The first ionization energy is 633 kJ/mol for scandium (Sc), 659 kJ/mol for titanium (Ti), 651 kJ/mol for vanadium (V), 653 kJ/mol for chromium (Cr), 717 kJ/mol for manganese (Mn), 762 kJ/mol for iron (Fe), 760 kJ/mol for cobalt (Co), 737 kJ/mol for nickel (Ni), 745 kJ/mol for copper (Cu) and 906 kJ/mol for zinc (Zn).